Al2 N4 Sn1 Zn1 in Pm, monoclinic ((001) in-plane biaxial strain of -1%) was studied in HSE06@PBE, where its calculated direct gap E_g,dir equals 2.261 eV.
Within hybrid DFT (HSE06), Al1 As1 ((111) in-plane biaxial strain of +2%) is found to have a calculated direct gap E_g,dir of 2.440 eV. In the lab, unstrained Al1 As1 (F-43m) shows a smallest direct gap of 3.02 eV (298 K, at zone centre).
Within r2SCAN0, Ag1 Ba1 Sb1 Se3 in P2₁/m, monoclinic is found to have a calculated direct gap E_g,dir of 2.162 eV.
Cd2 Hg1 S4 Zn1 in R3m, rhombohedral (uniaxial [11̄00] strain of +3%, laterally clamped) was studied in GW (G0W0 from r2SCAN), where its calculated direct gap E_g,dir equals 1.385 eV.
Within hybrid DFT (HSE06), β-PbO₂ in P4₂/mnm, tetragonal is found to have a calculated direct gap E_g,dir of 0.478 eV.
Within DD-PBE0, zincblende BP in F4̄3m, cubic is found to have a calculated direct gap E_g,dir of 4.120 eV. In experiments on BP (F-43m), the smallest direct gap is 4.25 eV (film, photo- and electroreflectance).
O6 Sn1 Ti1 Zn2 in R3, rhombohedral was studied in evGW0@r2SCAN, where its calculated direct gap E_g,dir equals 5.125 eV.
Within DFT (r2SCAN), Cd1 Cu1 Ga1 S3(010) surface in Cm, monoclinic (5.7 Å thick film) is found to have a calculated direct gap E_g,dir of 1.494 eV.
Within HSE12s+SOC, Al2 Cu1 I1 Se3 in Cm, monoclinic is found to have a calculated direct gap E_g,dir of 2.564 eV.
Within MN12-SX, C6H6 in Pbca (+2.25% biaxial strain in the (010) plane, other dimensions held) is found to have a calculated direct gap E_g,dir of 5.419 eV. Measurements on unstrained C6H6 (Pbca) find a band gap of 7.6 eV (lower end of the quoted range of measured gaps).
Hg2Cd6S7Se in P3m1 was studied in WC, where its calculated direct gap E_g,dir equals 0.444 eV.
Pt3 Si3 Ti2 Zr1 in P3m1, trigonal ((0001) in-plane biaxial strain of +2%) was studied in M08-SO, where its calculated direct gap E_g,dir equals 4.193 eV.
Within hybrid DFT (HSE06), S3 Te4 Zn7 in Imm2, orthorhombic is found to have a calculated direct gap E_g,dir of 1.556 eV.
Within hybrid DFT (HSE06), PbSiTeO6 in P-6c2 is found to have a calculated direct gap E_g,dir of 4.082 eV.
Na3Ag2AuF6 in C2/m was studied in r2SCANh, where its calculated direct gap E_g,dir equals 3.211 eV.
Within r2SCAN0, Be2 Mg1 S5 Zn2 in R3m, rhombohedral ((101̄0) in-plane biaxial strain of -3%) is found to have a calculated direct gap E_g,dir of 5.131 eV.
Within r2SCAN+D3(BJ), CH₃Cl₃Sn in Pnma, orthorhombic (pressurized to 2 GPa) is found to have a calculated direct gap E_g,dir of 4.110 eV.
Within SCAN+rVV10, Ba2 Bi1 K2 Sb1 in P4mm, tetragonal is found to have a calculated direct gap E_g,dir of 0.943 eV.
Within DFT (LDA), Al2 B2 Ga1 P5 in Cm, monoclinic (under uniaxial strain of +4.5% in the [010] direction) is found to have a calculated direct gap E_g,dir of 0.585 eV.
Within B1WC, Cu2 Ga2 S1 Se3 in C2, monoclinic (pressurized to 4 GPa) is found to have a calculated direct gap E_g,dir of 1.746 eV. As measured, CuGaS0.5Se1.5 (alloy, I-42d) at ambient pressure has a band gap of 1.87 eV (experimental value quoted from Samanta).
Ga1 Li2 O4 Sc1 in I4̄, tetragonal (at the lattice parameters of Li₂GaAlO₄) was studied in hybrid DFT (HSE06), where its calculated direct gap E_g,dir equals 6.570 eV.
Within DFT (PBEsol), Ca1 Mo1 O4 in Cmcm, orthorhombic (at the lattice parameters of SrMoO₄) is found to have a calculated direct gap E_g,dir of 3.900 eV. Measurements on unstrained Ca1 Mo1 O4 (tetragonal scheelite, I41/a) find a band gap of 4.5 eV (single crystal, optical absorption).
Within rev-vdW-DF2, Mo3S2Se4 in Cm is found to have a calculated direct gap E_g,dir of 1.368 eV.
Within evGW0@PBEsol, Br4 Cl1 Ga2 I1 in P1, triclinic is found to have a calculated direct gap E_g,dir of 3.997 eV.
Cs2 F6 K1 Sb1 in Fm3̄m, cubic was studied in PBE0, where its calculated direct gap E_g,dir equals 6.210 eV.
Hg1 Mg1 O3 Zn1 in P2/m, monoclinic (under uniaxial strain of +2% in the [001] direction) was studied in MS2, where its calculated direct gap E_g,dir equals 1.255 eV.
Be1 O1 in I4/m, tetragonal ((001) in-plane biaxial strain of +1.5%) was studied in hybrid DFT (HSE06), where its calculated direct gap E_g,dir equals 8.121 eV. Experiment gives unstrained Be1 O1 (wurtzite, P63mc) a band gap of 10.6 eV.
Within hybrid DFT (HSE06), Lu1 O4 Ta1 in P2/c, monoclinic is found to have a calculated direct gap E_g,dir of 6.198 eV.
Within revM06, H1 K3 O4 Se1 in P4̄3m, cubic is found to have a calculated direct gap E_g,dir of 6.374 eV.
Within HSE12s, Cs1 Na2 Sb1 in R3m, rhombohedral is found to have a calculated direct gap E_g,dir of 0.695 eV.
Ga1 O4 P1 in F4̄3m, cubic was studied in hybrid DFT (HSE06), where its calculated direct gap E_g,dir equals 6.488 eV. In experiments on Ga1 O4 P1 (P3121), the band gap is 7.1 eV.
As1 Ga1 In1 P1 in Pmm2, orthorhombic was studied in M06-HF, where its calculated direct gap E_g,dir equals 5.711 eV.